Electron affinity
- chlorine: 349 kJ/mol
- argon: no stable anion